Calculated properties

crystal & symmetry & case & theory & remark & result & experiment \\
\hline
tetragonal Mg$_{2}$TiO$_{4}$ & - & Al dopant on a Ti site & HSE06 hybrid DFT & - & transition level above valence band (+1/-1) 1.20 eV; transition level below conduction band (+1/-1) 4.03 eV & - \\
LiReO$_{4}$ & P$\bar{1}$ & - & r2SCAN meta-GGA & - & bulk over shear modulus 1.74; longitudinal sound speed 3.24 km/s; transverse sound speed 1.85 km/s; mean sound speed 2.05 km/s; Debye temperature 251 K; minimum lattice thermal conductivity 0.65 W/(m K) & - \\
Fm-3m Pt(110) on R-3m CuAlO2(01-12) & - & - & r²SCAN+rVV10 & this method failed a lab check: work of separation & work of separation 1.57 J/m² & - \\
Sr$_{2}$In$_{3}$ & Fdd2 & - & r2SCAN meta-GGA & metallic, and in good metals electrons carry most of the heat & bulk over shear modulus 1.61; longitudinal sound speed 3.45 km/s; transverse sound speed 2.01 km/s; mean sound speed 2.23 km/s; Debye temperature 209 K; minimum lattice thermal conductivity 0.41 W/(m K) & - \\
MgZnO$_{2}$ & P$\bar{4}$m2 & - & r²SCANh & - & calculated smallest direct gap 3.390 eV & MgZnO2 (alloy, P63mc): band gap 4.5 eV (film) \\
CuPt-ordered Ga$_{2}$AsP & - & O dopant on an As site, at the allowed chemical potentials that minimize its formation energy & r²SCAN with HSE06 band edges & further charges may be stable & formation energy with Fermi level in mid gap 2.37 eV & - \\
Pd$_{6}$Cu$_{2}$B & Fm$\bar{3}$m & Ag dopant on a Pd site, 1 of 24 replaced & HSE06 hybrid DFT & doubtful & substitution energy 0.55 eV & - \\
GeAsS & Pnna & F on S's site & r²SCAN+rVV10 with HSE06 band edges & further charges may be stable & emission width at 300 K (hole capture at charge -1) 0.44 eV & - \\